- lithium plutonium bromide LiPu3Br8 [R-3m]: r2SCAN+rVV10 formation energy relative to the convex hull 36 meV per atom, energy of cohesion 3.89 eV/atom, electronic DOS g(EF) 0.47 per eV per atom, Sommerfeld constant without mass enhancement 13.3 mJ/(mol K²), mass density 5.88 g/cm3, SOC-corrected formation energy -1.779 eV/atom
- KNaGdTaO5 [P4/nmm]: r²SCAN Cv (T = 50 K) 41.4 J/(mol K), Cv (T = 100 K) 93.6 J/(mol K), Cv (T = 200 K) 152.1 J/(mol K), Cv (T = 298 K) 180.9 J/(mol K), Cv (T = 600 K) 210.6 J/(mol K), Cv (T = 1000 K) 219.6 J/(mol K)
- manganese germanide MnGe53 [F-43m], element: Mn: a learned potential, harmonic, on a structure that the potential relaxed and DFT didn't upper-to-lower edge frequency ratio of the lowest phonon band gap (machine-learning potential, 1 if no gap) 1, zero-point energy from a machine-learned potential 35.9 meV per atom, vibrational entropy at 298 K from a machine-learning potential 1685 J/(mol K), MLIP-predicted mean manganese phonon frequency 192 cm-1, rms displacement of Mn along one axis at 298 K from a machine-learned potential 0.110 angstrom
- iron arsenide sulfide (FeAsS) [P2_1/c], at 3 GPa: r²SCAN lowest zone-center optical phonon frequency (negative if imaginary) 150.2 cm-1, average linear thermal expansion coefficient at 300 K 6.834 10⁻⁶/K, Grüneisen γ(300 K) 1.374, constant-pressure heat capacity at 300 K 63.48 J/(mol K), S at 298.15 K 60.00 J/(mol K); vs experimental value: FeAsS (P21/c) at ambient pressure: linear thermal expansion coefficient = 10.3 10⁻⁶/K (300 to 673 K, in situ synchrotron X-ray diffraction); FeAsS (arsenopyrite, P21/c) at ambient pressure: heat capacity = 68.44 J/(mol K) (298 K), standard entropy = 68.5 J/(mol K) (298 K)
- niobium nickel selenide NbNiSe3 [P2_1/m]: r2SCAN+rVV10 formation energy relative to the convex hull 113 meV per atom, energy of cohesion 4.62 eV/atom, electronic DOS g(EF) 0.43 per eV per atom, Sommerfeld constant without mass enhancement 5.10 mJ/(mol K²), mass density 6.02 g/cm3
- barium platinum gold antimonide BaPtAuSb2 [P2_1/m]: r2SCAN+rVV10 formation energy relative to the convex hull 4 meV per atom, energy of cohesion 4.38 eV/atom, electronic DOS g(EF) 0.31 per eV per atom, Sommerfeld constant without mass enhancement 3.65 mJ/(mol K²), mass density 10.29 g/cm3, SOC-corrected formation energy -0.821 eV/atom
- scandium indium selenide Sc2InSe4 [Cmcm]: r²SCAN S_vib at 50 K 42.0 J/(mol K), S_vib at 100 K 109.2 J/(mol K), S_vib at 200 K 209.3 J/(mol K), S_vib at 298 K 274.4 J/(mol K), S_vib at 600 K 394.1 J/(mol K), S_vib at 1000 K 482.3 J/(mol K)
- vanadium metal (V) [P6_3/mmc]: PBEsol+DMFT linear specific heat coefficient γ 5.379 mJ/(mol K²); vs experimental value: V (Im-3m): Sommerfeld coefficient = 8.83 mJ/(mol K²) (low-temperature calorimetry)
- strontium tin sulfide SrSnS3 [Cmcm]: r²SCAN Cv (T = 50 K) 32.5 J/(mol K), Cv (T = 100 K) 73.5 J/(mol K), Cv (T = 200 K) 106.5 J/(mol K), Cv (T = 298 K) 116.0 J/(mol K), Cv (T = 600 K) 122.5 J/(mol K), Cv (T = 1000 K) 124.0 J/(mol K)
- lanthanum manganese rhodium silicide La2MnRhSi4 [Amm2]: r²SCAN formation energy relative to the convex hull 16 meV per atom, energy of cohesion 5.22 eV/atom, electronic DOS g(EF) 0.43 per eV per atom, Sommerfeld constant without mass enhancement 8.08 mJ/(mol K²), mass density 5.94 g/cm3
- molybdenum germanide Mo2Ge [I4/mmm]: PBEsol+DMFT linear specific heat coefficient γ 5.136 mJ/(mol K²)
- MnP-type vanadium(II) sulfide (VS): PBEsol+DMFT linear specific heat coefficient γ 7.630 mJ/(mol K²)
- W-Cr-Fe compound W2CrFe3 [R-3m]: r²SCAN formation energy relative to the convex hull 196 meV per atom, energy of cohesion 5.37 eV/atom, electronic DOS g(EF) 1.30 per eV per atom, Sommerfeld constant without mass enhancement 18.36 mJ/(mol K²), mass density 12.85 g/cm3, SOC-corrected formation energy 0.201 eV/atom
- yttrium nickel aluminum boride YNi3AlB [P6/mmm]: r²SCAN formation energy relative to the convex hull 0.0 meV per atom, energy of cohesion 5.24 eV/atom, electronic DOS g(EF) 0.63 per eV per atom, Sommerfeld constant without mass enhancement 8.94 mJ/(mol K²), mass density 6.51 g/cm3
- copper zinc rhodium oxide CuZnRhO4 [Imma]: r2SCAN+U formation energy relative to the convex hull 40 meV per atom, electronic DOS g(EF) 0.29 per eV per atom, Sommerfeld constant without mass enhancement 4.76 mJ/(mol K²), mass density 6.46 g/cm3
- Y-Co-Rh-Ga compound Y2CoRhGa4 [Amm2]: r²SCAN formation energy relative to the convex hull 54 meV per atom, energy of cohesion 4.39 eV/atom, electronic DOS g(EF) 0.64 per eV per atom, Sommerfeld constant without mass enhancement 12.16 mJ/(mol K²), mass density 7.25 g/cm3
- Ti-Zn compound Ti3Zn [Pm-3n]: PBEsol+DMFT linear specific heat coefficient γ 13.084 mJ/(mol K²)
- titanium gallium oxide Ti6Ga2O [Fm-3m]: r²SCAN lowest zone-center optical phonon frequency (negative if imaginary) 159.4 cm-1, average linear thermal expansion coefficient at 300 K 7.934 10⁻⁶/K, Grüneisen γ(300 K) 1.404, constant-pressure heat capacity at 300 K 200.34 J/(mol K), S at 298.15 K 226.53 J/(mol K)
- Ca-Cu-Sn compound CaCu2Sn2 [C2/m]: r²SCAN Cv (T = 50 K) 49.0 J/(mol K), Cv (T = 100 K) 92.5 J/(mol K), Cv (T = 200 K) 115.0 J/(mol K), Cv (T = 298 K) 120.0 J/(mol K), Cv (T = 600 K) 123.5 J/(mol K), Cv (T = 1000 K) 124.5 J/(mol K)
- ZnCoGeO4 [P4_122]: r2SCAN+U S_vib at 50 K 4.9 J/(mol K), S_vib at 100 K 24.5 J/(mol K), S_vib at 200 K 75.6 J/(mol K), S_vib at 298 K 121.8 J/(mol K), S_vib at 600 K 226.1 J/(mol K), S_vib at 1000 K 310.8 J/(mol K)
- rubidium protactinium plutonium selenide Rb3PaPu2Se6 [C2/m]: r2SCAN+rVV10 formation energy relative to the convex hull 0.0 meV per atom, energy of cohesion 4.50 eV/atom, electronic DOS g(EF) 0.80 per eV per atom, Sommerfeld constant without mass enhancement 22.6 mJ/(mol K²), mass density 6.30 g/cm3, SOC-corrected formation energy -1.730 eV/atom
- amorphous W62Ni14Nb13Mo11: r²SCAN (remark: a learned potential made the glass; some cells are partly ordered) vibrational entropy at 300 K 4.35 k_B per atom, ZPVE 28.0 meV per atom
- Ti2SSe3 [Pm]: PBEsol+DMFT linear specific heat coefficient γ 2.526 mJ/(mol K²)
- Hf2Ta4C3As3 [C2/c]: r²SCAN formation energy relative to the convex hull 0.0 meV per atom, energy of cohesion 7.18 eV/atom, electronic DOS g(EF) 0.22 per eV per atom, Sommerfeld constant without mass enhancement 6.2 mJ/(mol K²), mass density 12.69 g/cm3, SOC-corrected formation energy -0.844 eV/atom